At the r²SCAN level, barium holmium tantalate (Ba$_{2}$HoTaO$_{6}$) (space group #225) shows a bulk elastic modulus of 156 GPa.
At the r²SCAN+D3 level, Pd2Ga (space group Pnma) shows a ΔE$_{f}$ of -0.66 eV atom⁻¹. As measured, Pd2Ga (Pnma) has a formation enthalpy of -193.2 kJ/mol (powder, direct synthesis calorimetry).
At the r²SCAN+rVV10 level, Br8H2TlU (space group P-1) shows a stiffness matrix element C$_{45}$ of 0.0 GPa, a stiffness matrix element C$_{46}$ of 1.4 GPa and a stiffness matrix element C$_{56}$ of 1.2 GPa.
According to r²SCAN, La$_{3}$Ru$_{2}$Zn (space group #123) has a La 5d partial density of states at the Fermi level per eV per La atom of 0.59, a La 4f partial density of states at the Fermi level per eV per La atom of 0.10, a Ru 4d partial density of states at the Fermi level per eV per Ru atom of 0.69 and a Zn 3d partial density of states at the Fermi level per eV per Zn atom of 0.009.
According to WC, W$_{5}$Ag$_{3}$ (space group #12) has a ΔE$_{f}$ of 0.63 eV atom⁻¹.
According to r²SCAN, TiGa$_{2}$ (space group #141) has a cell volume per atom of 15.4 A^3/atom.
According to r²SCAN, ZrTiCr2Mn2 (space group Imm2) has a calculated band gap of 0.00 eV.
At the r²SCAN level, Ru2MoAl (space group P4/mmm) shows an interband ε$_{2}$ at 0.5 eV of 15, an interband ε$_{2}$ at 0.75 eV of 12, an interband ε$_{2}$ at 1 eV of 9.3, an interband ε$_{2}$ at 1.25 eV of 17, an interband ε$_{2}$ at 1.5 eV of 31 and an interband ε$_{2}$ at 2 eV of 29.
According to r²SCAN, MnAs$_{4}$ (space group #12) has a bulk elastic modulus of 40 GPa.
At the PET-MAD-S 1.6 (machine-learned potential) level, SnZr$_{3}$ (space group #139) shows a softest optical mode frequency at q = 0 (negative if unstable) of 126.7 cm^-1.
At the r²SCAN level, Cu2ZnInSe4 (space group I-42m) shows a spectral width of the indefinite-permittivity range of 0.00 eV and a mean imaginary part of the interband dielectric function from 800 to 2500 nm of 5.3.
According to r²SCAN, BaFe$_{2}$In$_{9}$ (space group #191) has a bulk elastic modulus of 48 GPa.
At the r²SCAN level, La$_{2}$Ni$_{5}$Zn$_{2}$ (space group #166) shows a Fermi-level density of states of 0.50 per eV per atom.
According to PET-OMat-S (machine-learned potential), hexagonal MnPtGa (space group P63/mmc) has a cell volume per atom of 15.1 A^3/atom. In experiments on MnPtGa (P63/mmc), the volume is 15.08 Å³/atom (diffraction).
According to r²SCAN, Sc$_{6}$Ni$_{7}$Al$_{16}$ (space group #225) has a slope of ω(P) for the highest-energy phonon of 5.3 cm-1/GPa, a mode gamma of the highest-energy phonon of 1.66, a minimum Grüneisen coefficient of vibrational modes with wavenumbers of at least 50 cm-1 of 1.26 and a B of 123 GPa.
At the r²SCAN level, Pd3Ag (space group Imm2) shows a calculated band gap of 0.00 eV.
According to r²SCAN+DMFT at 600 K with a fixed double counting, Ti$_{5}$Pd$_{4}$P$_{4}$ (space group #87) has a share of the density of states projected onto magnetic ions at the poorer gap edge in dynamical mean-field theory (0 if there is no gap or a wide band sets it) of 0.00 %.
According to r²SCAN+rVV10, Rb$_{3}$BP$_{2}$ (space group #15) (for T = 300 K) has a 100 × F$_{cubic}$/F$_{harmonic}$ at classical thermal displacements of 23, a four-phonon percentage of the total scattering rate of heat-carrying phonons of 15 and a percentage contribution of tunneling to thermal conductivity of 19.
According to r²SCAN+rVV10, a neutral vacant Cu site (Va$_\text{Cu}$) in chalcostibite copper antimony disulfide (Cu-rich) has an energy of formation with atoms fixed at their unrelaxed positions of 0.82 eV.
At the r²SCAN level, HfCoGe (space group #189) shows a ΔE$_{f}$ of -0.63 eV atom⁻¹.
According to r²SCAN, Sc$_{4}$In$_{2}$GaN$_{7}$ (space group #107) has a unit-cell edge length a of 3.208 Å, a unit-cell edge length c of 31.56 Å, a D$_{calc}$ of 5.903 g/cm³, a mean nearest-neighbour distance of 2.191 Å, a smallest first-neighbour distance of gallium of 2.099 Å and a maximum distance from Ga to its first-shell neighbors of 2.268 Å.
At the r²SCAN level, LiTmTa$_{5}$ (space group #129) (remark: 4f moments left out; the magnetic order is undecided) shows a max. atomic moment of 0.26 Bohr magnetons, a μ_0M_s of 0.00 T, a Fermi-level spin polarization magnitude of 0.00 % and an energetic preference for ferromagnetism over the lowest-lying alternative ordering of -2 meV per magnetic atom.
At the r²SCAN level, W2CoIr5 (space group Amm2) shows a ⟨q$_{Bader}$⟩(W) of 1.27 e, a ⟨q$_{Bader}$⟩(Co) of 0.28 e and a ⟨q$_{Bader}$⟩(Ir) of -0.56 e.
At the r²SCAN level, SrIrGa$_{4}$ (space group #63) shows an interband ε$_{2}$ at 3 eV of 11 and an interband ε$_{2}$ at 5 eV of 5.6.
According to GGA-PBEsol, the (001) surface of Cu2MgSiTe4 (space group I-42m) (remark: may be polar) has a surface formation energy of 0.87 J m⁻².
At the r²SCAN level, LaZnPO (space group R-3m) (at 600 K) shows a frequency below which phonons contribute 50% of κ$_{L}$ in 100 nm grains of 72 cm^-1 and a frequency below which phonons contribute 90% of κ$_{L}$ in 100 nm grains of 133 cm^-1.
According to r²SCAN, Ba$_{3}$YPt$_{2}$O$_{9}$ (space group #164) has a ⟨q$_{Bader}$⟩(Ba) of 1.59 e, a ⟨q$_{Bader}$⟩(Y) of 2.19 e, a ⟨q$_{Bader}$⟩(Pt) of 1.73 e and a ⟨q$_{Bader}$⟩(O) of -1.16 e.
At the r²SCAN+rVV10 level, Sn$_{3}$Sb$_{4}$ (space group #166) shows a ΔE$_{f}$ of 0.00 eV atom⁻¹.
At the PET-OMAD-S (machine-learned potential) level, GaAl$_{4}$Sb$_{2}$N$_{3}$ (space group #5) (remark: without LO-TO splitting) shows a highest optical phonon frequency at Γ of 735 cm^-1.
According to r²SCAN, MgBeGeSiAs4 (space group I-4) (on the lattice of MnBeGeSiAs4) has a softest optical mode frequency at q = 0 (negative if unstable) of 93.05 cm^-1.
At the GGA-PBEsol level, CaCu$_{2}$Se$_{2}$ (space group #12) shows a cell volume per atom of 18.9 A^3/atom.
According to r²SCAN, La$_{3}$RuSn (space group #62) has a D$_{calc}$ of 6.61 g/cm³, a decomposition energy ΔE$_{d}$ (compound minus competing phases) of 45 meV/atom, an energy of cohesion of 4.86 eV atom⁻¹ and a DOS at the Fermi level of 0.69 per eV per atom.